DFT results

The complex formed by carbon substituting for oxygen and tin substituting for hafnium in monoclinic HfO2 in P21/c was studied in HSE06 (remark: some electrons of C_O–Sn_Hf(-4) may be the host's own), where its μ_spin(q = -4) equals 0 μ_B.
CuAg2Au in I4/mmm was studied in r2SCAN, where its Drude plasma frequency equals 7.70 eV, its rms band velocity at the Fermi level equals 11.7 ×10⁵ m/s, its ρ_0λ product equals 10.0 ×10⁻¹⁶ Ω m², its minimum plasma frequency equals 7.69 eV, its max. plasma freq. equals 7.71 eV and its ρλ product along the best axis equals 10.0 ×10⁻¹⁶ Ω m².
Within r2SCAN+rVV10 with HSE06 band edges, a Pb(001)/polar orthorhombic hafnia-structured HfO2(100) stack is found to have an n-type barrier height of 1.48 eV.
Within LDA, Au2 In2 Sb1 in P-3m1 (+2% (0001) biaxial strain, out-of-plane dimension fixed) (remark: doubtful) is found to have an electronic density of states near the Fermi level (within about 0.2 eV) of 0.409 states/eV per atom.
Within r2SCAN, the (010) face of C6 Co1 K2 N6 Na1 in P21/c (terminated by N over CN and C, from the bulk band edges) is found to have a surface ionization potential (IP) of 8.3 eV.
Be2 Ge1 N4 Si1 in I-4 was studied in r2SCAN, where its incompressibility equals 223 GPa.
Within r2SCAN, SrZrGeO5 in C2/c is found to have a 2p orbital population per O atom (occupied states) of 5.1 and a centroid of the occupied O 2p PDOS (E_VBM = 0) of -1.88 eV.
Within PET-OMat-S (machine-learned potential), a neutral platinum antisite on the nickel site in Ba1 Ni2 Pt3 in P6/mmm (36-atom supercell, referenced to the pure elements) is found to have a ΔE_f of -0.1 eV.
V2MnRu in Fm-3m was studied in r2SCAN, where its color coordinate L* equals 81, its CIE 1976 a* coordinate equals -1, its colour coordinate b* equals 5 and its C* equals 5.
Within a dielectric-dependent hybrid with spin–orbit coupling, β-Al0.5Ga1.5O3/β-AlGaO3 on β-Ga2O3(010) (remark: this method failed a lab check: barrier for holes) is found to have a barrier height for holes going from β-Al0.5Ga1.5O3 to β-AlGaO3 of 0.078 eV.
Within HSE06, BaMnBr6 in C2/c is found to have a computed E_gap of 0.8 eV.
Ag1 Al3 Ba2 Cd4 in P-4m2 (at the lattice parameters of Ba2AgIn4Al3) was studied in HSE06 (remark: doubtful), where its electronic density of states near the Fermi level (within about 0.2 eV) equals 0.509 states/eV per atom.
Within r2SCAN, Nb1 Pd9 Zr2 in P4/mmm is found to have a Zr 4d partial density of states at the Fermi level per eV per Zr atom of 0.49, a Nb 4d partial density of states at the Fermi level per eV per Nb atom of 2.74 and a Pd 4d partial density of states at the Fermi level per eV per Pd atom of 0.16.
Ga1 Hf6 Sn1 in Pm-3 was studied in r2SCAN, where its net spin magnetisation including spin-orbit coupling equals 0.33 μB per formula unit.
Ca1 Ga4 La1 Rh2 in Amm2 was studied in r2SCAN, where its interband imaginary permittivity ε″ at 0.5 eV equals 66, its interband imaginary permittivity ε″ at 0.75 eV equals 46, its interband imaginary permittivity ε″ at 1 eV equals 29, its interband imaginary permittivity ε″ at 1.25 eV equals 30, its interband imaginary permittivity ε″ at 1.5 eV equals 21 and its interband imaginary permittivity ε″ at 2 eV equals 14.
Within r2SCAN, F6 Hg1 Ni1 in R-3 is found to have a static dielectric constant of 8.
Within TASK, chalcopyrite MgSiN2 in I-42d is found to have a computed E_gap of 4.9 eV. When MgSiN2 (wurtzite-type superstructure, orthorhombic, Pna21) is measured, the band gap is 5.6 eV (powder, X-ray absorption and emission spectroscopy).
Within HSE06 with spin–orbit coupling, hole carriers in Bi1 In1 Pd2 Zr2 in I-42d is found to have a peak τ-scaled power factor σS²/τ at 300 K of 10 ×10¹⁰ W/(m K² s), a peak τ-scaled power factor σS²/τ at 600 K of 29 ×10¹⁰ W/(m K² s) and a peak τ-scaled power factor σS²/τ at 900 K of 45 ×10¹⁰ W/(m K² s).
Within r2SCAN+U, Ba1 Cu1 F7 In1 in C2/c (remark: the magnetic order is undecided) is found to have a max. atomic moment of 0.79 μ_B, a magnetization of 0.08 T and an E(lowest non-FM order) − E(FM) of 0.0 meV per magnetic atom.
Within r2SCAN, the (10-10) face of Nd1 Sn1 Zn1 in P63/mmc (terminated by 0.5 Nd (out of 2 Nd) over Zn (out of ZnSn), Sn (out of ZnSn), 1.5 Nd (out of 2 Nd) and ZnSn) is found to have a Nd surface-atom displacement along the outward normal, referenced to the slab center of -0.24 Å.
Ge1 Mn1 Ru2 in Fm-3m was studied in r2SCANh, where its formation energy equals -0.4 eV atom⁻¹.
Al3BC3 in P63cm (at 300 K) was studied in r2SCAN, where its lattice component of thermal conductivity (κ_l) equals 47 W m⁻¹ K⁻¹, its monoisotopic lattice thermal conductivity equals 48 W m⁻¹ K⁻¹, its κ_ph with boundary scattering for 100 nm grains equals 16 W m⁻¹ K⁻¹, its thermal diffusivity due to phonons equals 21 mm²/s, its volumetric heat capacity at constant volume equals 2.22 MJ/(m³ K) and its heat-capacity-weighted mean anharmonic linewidth relative to frequency (%) equals 0.81.
Within r2SCAN, Ga4 Mg1 O7 in C2/c is found to have an average electron effective mass of 0.34 m_0.
Within r2SCAN+rVV10, Ag1 P2 Se6 Sn1 in C2 is found to have a 4d orbital population per Ag atom (occupied states) of 9.9, a centroid of the occupied Ag 4d PDOS (E_F = 0) of -3.67 eV, a 5s orbital population per Sn atom (occupied states) of 1.7, a centroid of the occupied Sn 5s PDOS (E_F = 0) of -6.50 eV, a 5p orbital population per Sn atom (occupied states) of 1.9 and a 3p orbital population per P atom (occupied states) of 3.0.
Within HSE06 with spin–orbit coupling, hole carriers in Cu2 S1 Si1 Te3 Zn1 in Cm is found to have a peak τ-scaled power factor σS²/τ at 300 K of 13 ×10¹⁰ W/(m K² s), a peak τ-scaled power factor σS²/τ at 600 K of 37 ×10¹⁰ W/(m K² s) and a peak τ-scaled power factor σS²/τ at 900 K of 60 ×10¹⁰ W/(m K² s).
Within r2SCAN, As1 Cu1 Se1 Si1 in R3m is found to have a computed E_gap of 0.0 eV.
Hf2 O8 Ti1 V1 in C222 (+1% (100) biaxial strain) was studied in PBEsol, where its net magnetic moment μ equals 0.1 Bohr magnetons per atom.
Within r2SCAN, CdGaBiSe in R3m is found to have a mean atomic volume of 30 Å^3/atom.
A chlorine interstitial defect in LiNbO3-type LiTaO3 was studied in r2SCAN with HSE06 band edges, where its emission linewidth at 300 K for electron capture by the 0 charge state equals 0.79 eV.
TaSi3C4 in Amm2 (at 12 GPa) was studied in GFN1-xTB (tight binding), where its electronic density of states near the Fermi level (within about 0.2 eV) equals 0.498 states/eV per atom.
Be1 Se1 Te1 Zn1 in Pmm2 (+2.4% uniaxial deformation along [001]) was studied in PBEsol, where its wavenumber of the lowest-lying optical phonon at the Brillouin zone centre (negative if imaginary) equals 78.09 cm⁻¹, its lattice thermal conductivity (κ_xx + κ_yy + κ_zz)/3 at 300 K equals 18.62 W m⁻¹ K⁻¹ and its directionally averaged lattice thermal conductivity at 300 K without isotope scattering equals 20.19 W m⁻¹ K⁻¹.
Ag1 V1 Zr1 in P4/nmm was studied in PBEsol, where its mean atomic volume equals 17 Å^3/atom.